Simulation summary

## PtCo$_{2}$ in No. 12, moments aligned ↑↑↓↓
MVS results
magnetization M: 0.00 μB per atom

## BiGaTe in Cm
r2SCAN+rVV10 results
bulk interlayer spacing: 6.83 Å
shortest distance between atoms in adjacent layers: 3.66 Å

## Ga2STe2 in Imm2, at 4 GPa
r²SCAN results
remark: without LO-TO splitting
highest-frequency Γ mode without LO–TO splitting: 387 cm-1

## WRhPt4 in Pmmm
r²SCAN results
density of states at the Fermi level: 0.69 per eV per atom

## BiSnLa$_{6}$ in No. 123
r²SCAN results
optical dielectric constant (real part, 633 nm): -9.1
imaginary part of the dielectric constant at a wavelength of 633 nm: 17

## CoZn4 in I4/m
r²SCAN results
Co 3d PDOS at E$_{F}$ (states/eV/Co atom): 0.18
Zn 3d PDOS at E$_{F}$ (states/eV/Zn atom): 0.004

## KFeMo2O8 in P-3m1
r2SCAN+U and HSE06 results
high-frequency dielectric constant: 3.35
phonon contribution to the static permittivity: 5.55
refractive index (RI): 1.83
birefringence δ: 0.107
sub-gap reflectivity R: 0.086
optical polarizability: 20.8 Å³ per formula unit

## Cu$_{2}$Fr$_{2}$F$_{7}$ in No. 12
r²SCAN results
site-resolved magnetic moment (Cu): 0.38 μ_B

## RbMgZnBr5 in C2/c
r2SCAN+rVV10 shifted to the HSE06 gap results
refractive index n (λ → ∞): 1.79
high-frequency dielectric constant: 3.22
refractive index at 589 nm: 1.83
long-wavelength refractive-index anisotropy: 0.030
birefringence (λ = 589 nm): 0.035
Abbe's number: 32

## Ge$_{0.25}$Pt$_{0.75}$O$_{2}$ in No. 136, substitutionally disordered alloy
r²SCAN results
remark: The cell didn't keep the structure that is given, since the atoms of one kind of site moved 0.22 Å together, so its values are those of a distorted form
mean bond length d$_{av}$(Ge–O): 1.91 Å
mean bond length d$_{av}$(Pt–O): 2.00 Å

## Te$_{2}$SO$_{7}$ in No. 31, antimony dopant on a tellurium site
HSE results
transition level ε(-/+) measured from the VBM: 1.79 eV
transition level ε(-/+) measured down from the CBM: 3.16 eV

## RbSrBr3 in Pnma, (100) surface
r²SCAN results
E$_{surf}$: 0.25 J/m^2

## Ir5Al4Ge in P4/mmm
MACE-MPA-0 (machine-learned potential) results
remark: without LO-TO splitting
highest-frequency Γ mode without LO–TO splitting: 394 cm-1

## Sn5SiC4 in R3m, at 8 GPa
DFT-LDA results
remark: doubtful: the k-mesh, or the interpolation on it, may be too coarse
density of states within about 0.2 eV of the Fermi energy: 0.318 states/eV per atom

## ZnCd$_{7}$Te$_{8}$ in No. 216, Cd 3d5/2 core electrons
HSE results
electron binding energy with the valence band edge E$_{v}$ taken as zero: 402.13 eV

## Zn$_{2}$Ba$_{2}$Sb$_{2}$O in No. 194, conduction-band electrons
r2SCAN + SOC results
remark: The undoped crystal's own electrons and holes change the coefficient by 10 μV/K or more up to 10¹⁸ per cm³ at 900 K, and the second set's often at heavier doping and lower temperature too. Those values hang on the gap, and on giving electrons and holes the same relaxation time. r2SCAN usually makes a gap too narrow. HSE06 gives these bands a gap of 0.85 eV
absolute Seebeck coefficient S(T = 300 K) at doping level N = 1e+18 cm⁻³: -479 uV/K
absolute Seebeck coefficient S(T = 300 K) at doping level N = 1e+19 cm⁻³: -284 uV/K
absolute Seebeck coefficient S(T = 300 K) at doping level N = 1e+20 cm⁻³: -113 uV/K
absolute Seebeck coefficient S(T = 300 K) at doping level N = 1e+21 cm⁻³: -31 uV/K

## PdRh$_{2}$Mg$_{6}$ in No. 164
GGA-PBEsol results
density of states within about 0.2 eV of the Fermi energy: 0.288 states/eV per atom
shear modulus (VRH average): 39.90 GPa
Hill-averaged Young's modulus: 102.9 GPa
elastic constant C$_{11}$: 153.1 GPa
elastic constant C$_{12}$: 64.10 GPa
elastic constant C$_{13}$: 35.71 GPa

## Pt$_{5}$Se$_{4}$(001) (P2$_{1}$/c)/MgF$_{2}$(110) (P4$_{2}$/mnm)
r2SCAN+rVV10 with HSE06 band edges results
remark: this method failed a lab check: a barrier's change between two metals on one substrate
E$_{c}$ − E$_{F}$ at the interface: 2.92 eV
E$_{F}$ − E$_{v}$ at the interface: 6.72 eV

## Al$_{6}$Mg$_{2}$N in No. 225
r²SCAN results
calculated VBM–CBM gap: 0.00 eV

## BaAgO2 in C2/m, on the lattice of SrAgO2
HSE results
calculated VBM–CBM gap: 1.98 eV

## Zn$_{3}$Cd$_{4}$S$_{6}$Se in No. 160
SevenNet-l3i5 (machine-learned potential) results
elastic constant C$_{44}$: 14.28 GPa
ν$_{H}$: 0.362
v$_{L}$ (polycrystal): 4.202 km s⁻¹
transverse sound velocity v$_{t}$ of the polycrystalline aggregate: 1.955 km s⁻¹
elastic-constant Debye temperature T$_{D}$: 227.2 K

## Zr2VTiSi4 in Pm
MACE-MPA-0 (machine-learned potential) results
K$_{0}$: 140 GPa

## CuRhFe in No. 129, in the FeRhPd lattice
PBEsol+DMFT results
highest long-lived on-site d-electron moment in the paramagnetic (PM) phase: 2.466 μ_B
largest instantaneous d-shell magnetic moment: 2.736 μ_B

## CdTe(110) with a TaC overlayer
r2SCAN with HSE06 band edges results
remark: this method failed a lab check: a barrier's change between two contacts on one III–V crystal; this method failed a lab check: a barrier's change between two nitrides or other such compounds on Si or Ge
E$_{c}$ − E$_{F}$ at the interface: -0.21 eV
E$_{F}$ − E$_{v}$ at the interface: 1.45 eV

## CoHPO3·H2O in Pca21
HSE results
calculated direct band gap: 4.65 eV

## Cd$_{5}$Te$_{4}$S in No. 156
HSE06, with r2SCAN's spin-orbit correction results
calculated absorber band gap in the cell: 0.79 eV

## NiSm₂BaO₅ in Immm, No. 71
r2SCAN+U results
remark: without LO-TO splitting
highest-frequency Γ mode without LO–TO splitting: 727 cm-1

## Ga$_{2}$AsSb(110) with a TiSi overlayer
r²SCAN results
interfacial energy σ: 1.01 J/m^2

## In$_{2}$Li$_{3}$ in No. 166, +0.5% isotropic strain within the (0001) plane
r²SCAN results
a: 4.752 Å
cell parameter along the c axis: 14.58 Å
crystallographic density D$_{x}$: 4.377 g/cm^3
mean nearest-neighbour (NN) spacing: 2.840 Å
smallest first-neighbour distance of lithium: 2.773 Å
longest center-to-vertex distance in the Li coordination polyhedron: 3.309 Å
experiment: unstrained In2Li3 (R-3m): a = 4.748, c = 14.74 Å (diffraction)

## Ga$_{4}$Se$_{3}$S in No. 186
r2SCAN + SOC results
spin splitting ΔE$_{VB}$: 0.00 meV
CB spin splitting: 0.00 meV
k-linear conduction-band spin-splitting coefficient: 0.14 eV Å

## ZnSrAsF in No. 129, carbon dopant on an arsenic site
r2SCAN with HSE06 band edges results
remark: further charges may be stable
acceptor ionization energy (-/0): 0.40 eV
transition level ε(-/0) measured down from the CBM: 1.10 eV

## ScLiSTe in No. 156
HISS results
lowest q = 0 optical phonon frequency ν$_{opt}$ (minus sign if imaginary): 119.8 cm-1